Computed values

According to r²SCAN, BaSr3Cu8O16 (Cmmm) (temperature: 300) has a r2SCAN-BTE phonon thermal conductivity at room temperature, maximised over all directions of 26.25 W m-1 K-1, a κL (avg., isotopically pure, 300 K, r2SCAN-BTE) of 10.92 W m-1 K-1, a four-phonon (4ph) share of scattering among the phonons responsible for heat transport at room temperature from the Peierls–Boltzmann equation in r2SCAN of 11 % and a thermal-conductivity-weighted median phonon mean free path at room temperature from r2SCAN BTE calculations of 14.5 nm.

At the SevenNet-0 (machine-learned potential) level, TiMo2CN2 (P-6m2, No. 187) shows a softest optical mode frequency at q = 0 (negative if unstable) of 110.8 cm^-1.

According to HSE06, LiTmS2 (R-3m, No. 166) (remark: 4f levels left out) has a calculated band gap Eg of 2.94 eV.

According to a learned potential, TaRh2B2 (P31, No. 144) (pair: Rh Ta) has a lowest two-atom swap energy from a machine-learned potential of 2.20 eV and an energy above this structure of the most favorable alternative small-cell ordering from a machine-learned interatomic potential of 85 meV/atom.

At the r²SCAN level, Li3As (P63/mmc) shows a cell volume per atom of 15.9 Å3/atom. Experiment gives it a volume of 16.27 Å³/atom (diffraction).

According to r²SCAN, Ca3Ga8 (Immm, No. 71) has a bandwidth of hyperbolic dispersion of 0.12 eV, a chroma in the L*a*b* color space of 1, a color coordinate L* of 80, a red–green coordinate a* of 1, a b* color value (+ yellow, − blue) of 1 and a lowest plasma energy ħω_p over all polarisations of 1.73 eV.

According to vdW-DF3-opt2, Li3Ag3H2 (R-3m, No. 166) has an E_form of -0.27 eV/atom.

According to PBE, HZO (HfZrO4) (Pc, No. 7) (biaxial ε∥ = +1.5%, (100) plane) has a calculated band gap Eg of 3.80 eV.

According to PBEsol, Al3P2Sb (I-4m2, No. 119) (biaxial ε∥ = +1.6%, (001) plane) has a unit cell dimension a of 4.098 Å, a cell length c of 16.75 Å, a mass per unit volume of 3.124 g/cc, an average nearest-neighbor distance of 2.449 Å, a shortest Sb–neighbor distance in the first coordination shell of 2.616 Å and a longest Sb–X distance (X = first-shell neighbor) of 2.616 Å.

At the CHGNet 0.3.0 (machine-learned potential) level, AlCu (R-3m) shows a cell volume per atom of 13.9 Å3/atom. In the lab, AlCu (C2/m) shows a volume of 14.03 Å³/atom (diffraction).

According to r²SCAN, CsKCrO4 (P3m1, No. 156) has a cell volume per atom of 19.5 Å3/atom.

According to PBE+SOC, magnesium telluride (MgTe) (Fm-3m, No. 225) has a cell volume per atom of 26.7 Å3/atom. Measurements on MgTe (P63mc) find a volume of 33.00 Å³/atom (diffraction).